- CdSO4 in Cmcm, orthorhombic: r²SCAN mean atomic volume 13.2 A^3/atom [expt.: CdSO4 (Pmn21): volume 12.12 Å³/atom (diffraction)]